First-principles data

Calculations on orthorhombic Cr2BaH6 (space group Cmmm, no. 65) with DFT-r2SCAN yield a volume of 11.8 Å³/atom. Calculations on tetragonal MoWZrTa (space group P4mm, no. 99) with DFT-r2SCAN yield a volume of 17.7 Å³/atom. With SevenNet-l3i5 (machine-learned potential), we obtain for tetragonal CuFeN (space group P4/nmm, no. 129) (at 12 GPa) a volume of 9.5 Å³/atom. Calculations on triclinic Tl3ZnAsSe4 (space group P1, no. 1) (-0.5% biaxial strain in the (001) plane) with DFT-HSE06 yield a volume of 29.2 Å³/atom. With DFT-PBEsol, we obtain for hexagonal LuRbO2 (space group P63/mmc, no. 194) a volume of 15.9 Å³/atom. In experiments on LuRbO2 (R-3m), the volume is 15.98 Å³/atom (diffraction). With DFT-r2SCAN, we obtain for Ti3Nb2Mn (space group P21/m) a volume of 16.9 Å³/atom. Calculations on triclinic Ta2CoMnCa4O12 (space group P-1, no. 2) with DFT-PBEsol (remark: doubtful) yield a volume of 11.2 Å³/atom. Calculations on cubic GaTi3C (space group Pm-3m, no. 221) with DFT-r2SCAN yield a volume of 14.3 Å³/atom. With DFT-r2SCAN, we obtain for tetragonal Be2MnSi (space group I-4m2, no. 119) a volume of 9.7 Å³/atom. With DFT-r2SCAN, we obtain for triclinic Sn16Zn15TcAs24N8 (space group P1, no. 1) a volume of 21.7 Å³/atom. Calculations on hexagonal PtTi6Te2 (space group P-62m, no. 189) with mBEEF yield a volume of 17.7 Å³/atom. With MACE-MPA-0 (machine-learned potential), we obtain for tetragonal CdMnV (space group I4mm, no. 107) a volume of 15.2 Å³/atom. With DFT-r2SCAN, we obtain for monoclinic BiInTe2 (space group C2/m, no. 12) a volume of 38.1 Å³/atom. With r²SCAN+rVV10, we obtain for tetragonal BeMgSe2 (space group I-42d, no. 122) a volume of 21.1 Å³/atom. Calculations on monoclinic IrNbTi4 (space group C2/m, no. 12) with DFT-r2SCAN yield a volume of 16.3 Å³/atom. With DFT-r2SCAN, we obtain for Zr4NbTe4 (space group I4/m) a volume of 24.9 Å³/atom. With DFT-r2SCAN, we obtain for AgPtF6 (space group P-1) a volume of 13.6 Å³/atom. Calculations on trigonal PtNiFe7Ta3 (space group P3m1, no. 156) with DFT-r2SCAN yield a volume of 13.1 Å³/atom. Calculations on Y6N5 (space group C2/m) with DFT-r2SCAN yield a volume of 16.2 Å³/atom. Calculations on tetragonal InPdTi2 (space group P4/mmm, no. 123) with DFT-r2SCAN yield a volume of 17.4 Å³/atom. Calculations on monoclinic ZnPd8P2 (space group C2/m, no. 12) with DFT-r2SCAN yield a volume of 14.8 Å³/atom. With BLYP, we obtain for monoclinic Bi2Ba (space group P21/m, no. 11) a volume of 42.5 Å³/atom. With DFT-PBEsol, we obtain for Fe4Co3Pt2 (space group Imm2) a volume of 12.0 Å³/atom. Calculations on monoclinic calcium orthosilicate (space group C2/c, no. 15) with DFT-r2SCAN yield a volume of 13.0 Å³/atom. When Ca2SiO4 (P21/c) is measured, the volume is 14.02 Å³/atom (298 K, diffraction).